DFT results

[DFT-PBE] monoclinic BaB2OF6 (space group #5): theoretical density = 3.08 g/cm^3, cohesion energy = 5.59 eV/atom
[DFT-PBEsol] cubic antiperovskite K3OI, at 4 GPa: wavenumber of the lowest-lying optical phonon at the Brillouin zone centre (negative if imaginary) = 84.63 1/cm, mean phonon thermal conductivity κph at a temperature of 300 K = 1.489 W/mK, directionally averaged lattice thermal conductivity at 300 K without isotope scattering = 1.496 W/mK
[DFT-PBE] Fe3GaO6 (space group R3): largest local magnetic moment (spin contribution) = 3.780 μ_B
[DFT-r2SCAN] cubic Pt4Al5Si3 (space group #215): spectral width of the transparent region above the lowest plasmon frequency = 0.00 eV, spectral bandwidth of optical hyperbolicity = 0.00 eV, C* = 58, L* = 85, a* (+ red, − green) = 3, CIELAB b* = 58
[DFT-r2SCAN] trigonal LiMgPt3Zn (space group #156): total magnetic moment per atom = 0.00 μB/atom
[DFT-r2SCAN] AgCuS (space group Cmcm): calculated bandgap energy = 0.46 eV; vs lab value: AgCuS (room-temperature orthorhombic (beta), Cmc21): band gap 0.9 eV (optical diffuse reflectance)
[DFT-PBE] tetragonal LaVN2 (space group #129): largest local moment = 0.19 μ_B, saturation magnetic polarisation Js = 0.00 T, absolute spin polarisation at the Fermi level = 0.0 %, energy by which FM order is favored over the best competing order = 0.0 meV per magnetic atom
[r2SCAN+U] Rb2Sr2Co2O7 (space group P-31m): largest local moment = 2.96 μ_B, saturation magnetic polarisation Js = 0.00 T, energy by which FM order is favored over the best competing order = -188 meV per magnetic atom
[DFT-r2SCAN] NpOs2 (space group Fd-3m): theoretical density = 19.03 g/cm^3, decomposition energy (negative if stable) = 14 meV atom⁻¹, cohesion energy = 7.05 eV/atom, Fermi-level density of states = 1.06 per eV per atom
[r2SCAN, of the electrons alone, at long wavelengths] orthorhombic Tl3InCl4 (space group #59): birefringence δ = 0.171, n = 2.249
[DFT-r2SCAN] rhombohedral SrSmO(BO3) (space group #155): theoretical density = 5.32 g/cm^3
[vdW-DF2] body-centered cubic potassium: calculated bandgap energy = 0.00 eV; vs lab value: band gap 0 eV (a metal, no gap)
[DFT-r2SCAN] HfMoN (space group P3m1), on the lattice of HfMoC: room-temperature resistivity = 29.1 μΩ cm
[DFT (LDA)] tetragonal Si2GeSn (space group #115), +1% biaxial strain in the (001) plane (remark: doubtful: the gap is so narrow that the bands may be crossed or inverted): calculated bandgap energy = 0.13 eV
[DFT-r2SCAN] tetragonal Nb4CoBe (space group #124): ΔHf = -0.07 eV/atom
[HSE06@PBE] orthorhombic CdZnSSe (space group #25), neutral Zn on the Cd site, under +0.75% of biaxial strain in the (100) plane ({100} on the underlying tetragonal axes), 32-atom cell: calculated largest spacing between adjacent energy levels near the Fermi level = 1.856 eV, calculated energy separation between the highest filled and lowest empty states = 1.856 eV; vs lab value: Cd0.5Zn0.5S0.5Se0.5 (wurtzite, P63mc): band gap 2.43 eV (film, 300 K, optical transmission)